Computed values

r²SCAN gives body-centered tetragonal In (at 2 GPa) (remark: doubtful: it relaxed to a cell whose proportions differ from the given one's by over 8%) a volume of 25.1 Å³/atom. When In (I4/mmm) at ambient pressure is measured, the volume is 26.14 Å³/atom (diffraction).
r²SCAN gives VBiCa2O6 in #36 an electronic permittivity of 3.85, a lowest optical vibration at Γ of 71 cm⁻¹, a highest vibration at Γ, with the longitudinal shift of 876 cm⁻¹ and a mean frequency of the polar vibrations of 162 cm⁻¹.
HSEsol predicts that pyrite-type PtP2 has a formation energy of -0.90 eV/atom.
r2SCAN+D3(BJ) gives InGaAlP3 in P3m1 (+1.6% uniaxial strain along [0001]) a volume of 22.1 Å³/atom.
r2SCAN+rVV10 predicts that PbZrF6 in Cmme has an energy of hydrolysis to HF of 0.78 eV per H₂O.
r²SCAN gives τ-Co23B6 (remark: the magnetic order is undecided) a largest atomic moment of 2.23 μB, a magnetisation of 1.44 T and a size of the spin polarisation at Fermi level of 54 %.
the RPA on formation and cohesion (on PBEsol's orbitals) gives SrCsCl3 in #63 a formation energy by the RPA of -2.60 eV per atom and a cohesive energy by the RPA of 3.66 eV per atom.
r2SCAN+rVV10 predicts that Ir3Te4 in R-3m has a volume of 23.1 Å³/atom.
r²SCAN predicts that IrSbS in Pmn21 has an energy above competing phases of 31 meV/atom.
PBE predicts that rutile GeO2 in P42/mnm (-1% biaxial strain in the (001) plane) (remark: doubtful) has a static dielectric constant of 14.5. In experiments on unstrained GeO2 (P42/mnm), the static permittivity is 14.5 (single crystal, in the basal plane, infrared reflectance).
a learned potential, harmonic, on a structure that the potential relaxed and DFT didn't predicts that Ta2Ti5Ge in #123 has a lowest optical phonon at Γ (negative if imaginary) by a learned potential of -25 cm⁻¹, a highest phonon at Γ without the LO shift by a learned potential of 260 cm⁻¹, a lowest phonon among the waves that double the cell (negative if imaginary) by a learned potential of -78 cm⁻¹, a most imaginary phonon (negative, or 0 if there is none) by a learned potential of -78 cm⁻¹ and a top of the phonon spectrum by a learned potential of 273 cm⁻¹.
r2SCAN+U gives MgBa4O5 in #87 a magnetic moment of 0.00 μB/atom.
PBE predicts that rhombohedral TiBaO3 in #160 (+3% uniaxial strain along [0001]) has a volume of 13.8 Å³/atom. Experimentally, unstrained TiBaO3 (R3m) has a volume of 12.83 Å³/atom (diffraction).
PBEsol predicts that zinc-blende CdSe has an energy relative to the wurtzite structure of -1.14 meV/atom.
PET-OMat-S (machine-learned potential) gives RuNiSi4 in R-3m a lowest optical phonon at the zone centre (negative if imaginary) of 85.88 cm⁻¹.
r2SCAN+rVV10 predicts that the (01-12) surface of NbIO6 in R-3 has a surface semilocal ionisation energy of 9.54 eV and a surface semilocal electron affinity of 7.30 eV.
LDA gives RbBO2 in #227 an electronic permittivity of 3.43, a lowest optical vibration at Γ of 148 cm⁻¹, a highest vibration at Γ, with the longitudinal shift of 1024 cm⁻¹ and a width of negative permittivity between 770 and 1250 cm⁻¹ of 180 cm⁻¹.
r2SCAN+rVV10 predicts that ZnTe in F-43m has a static dielectric constant of 10.3. Experiment gives it a static permittivity of 10.4 (zincblende).
HSE06 gives InCuSe2 in #33 a calculated band gap of 0.77 eV. As measured, InCuSe2 (chalcopyrite, I-42d) has a band gap of 1.02 eV (300 K).
r2SCAN+rVV10 gives CsTl7Te4O12 in #1 a calculated least direct gap of 2.80 eV.
r²SCAN gives SrN2 in #139 a lowest optical vibration at Γ of 246 cm⁻¹ and a highest vibration at Γ, without the longitudinal shift of 1566 cm⁻¹.
HSE06@PBE gives Ge2CO2 in #119 a calculated widest gap near the Fermi level of 2.746 eV and a calculated gap between filled and empty levels of 2.746 eV.
HSE06 predicts that Mn2BeBa3O6 in #5 has a calculated least direct gap of 3.05 eV.
a learned potential, harmonic, on a structure that the potential relaxed and DFT didn't predicts that InSrCsSe3 in #63 (element: Cs) has a lowest optical phonon at Γ (negative if imaginary) by a learned potential of 21 cm⁻¹, a highest phonon at Γ without the LO shift by a learned potential of 251 cm⁻¹, a lowest phonon among the waves that double the cell (negative if imaginary) by a learned potential of -19 cm⁻¹, a most imaginary phonon (negative, or 0 if there is none) by a learned potential of -19 cm⁻¹ and a top of the phonon spectrum by a learned potential of 258 cm⁻¹.
r2SCAN+rVV10 predicts that PtCs6Te2 in #189 has a formation energy of -0.86 eV/atom.
PBE gives Co in #225 an elastic constant C12 of 174.0 GPa, an elastic constant C44 of 145.1 GPa, a largest spin moment on one atom of 1.686 μB, a Poisson's ratio (Hill average) of 0.294, a longitudinal speed of sound in a polycrystal of 6.266 km/s and a transverse speed of sound in a polycrystal of 3.386 km/s. As measured, it has a C12 of 160 GPa (298 K), a C44 of 92 GPa (298 K) and a Poisson's ratio of 0.337 (β (fcc), 298 K). As measured, Co (P63/mmc) has a longitudinal speed of sound of 5.88 km/s (293 K). As measured, Co (cubic close-packed (fcc), nanocrystalline, Fm-3m) has an ordered moment of 1.8 μB (film, 21.6 nm, for Co, 300 K, SQUID magnetometry). As measured, Co (fcc + hcp) has a transverse speed of sound of 2.98 km/s (polycrystal, cast, mixed 33% fcc and 67% hcp).
PBEsol gives PdIn in Pm-3m an electron-phonon coupling constant λ of 0.553 and an electrons' mean free path at 300 K of 7.853 nm.
r²SCAN gives LuKF4 in #51 a density of 4.75 g/cm³, an energy above competing phases of 55 meV/atom and a cohesive energy of 5.37 eV/atom. When LuKF4 (phase not stated) is measured, the density is 5.2 g/cm³.
r²SCAN gives Al3ZnCa in #107 a formation energy of -0.31 eV/atom.
PBEsol predicts that AgAl3 in #123 (on the lattice of Ru3Ag) has a density of states within about 0.2 eV of the Fermi level of 0.278 states/eV per atom, a mean Fermi velocity of 11.03 10⁵ m/s, a shear modulus (Hill average) of 67.53 GPa, a Young's modulus (Hill average) of 178.8 GPa, an elastic constant C11 of 320.3 GPa and an elastic constant C12 of 95.25 GPa.
AMSET (r2SCAN's bands fitted to HSE06's, with spin-orbit coupling) predicts that YHPo in P-6m2 (temperature: 300, bands: hse06, carriers: holes, doping: 19) has a mobility of holes at 300 K by AMSET of 191 cm²/(V s), a mobility of holes at 300 K by AMSET along the second-best axis of 252 cm²/(V s), a share of polar phonons in the pure crystal's scattering of holes at 300 K of 96 %, a rate at which polar phonons scatter holes in the pure crystal at 300 K of 21.2 per ps, a mobility with 10¹⁹ holes per cm³ at 300 K by AMSET of 185 cm²/(V s) and a conductivity with 10¹⁹ holes per cm³ at 300 K by AMSET of 297 S/cm.
r2SCAN+rVV10 predicts that Cs5S2Cl in #33 has a bulk modulus of 14 GPa.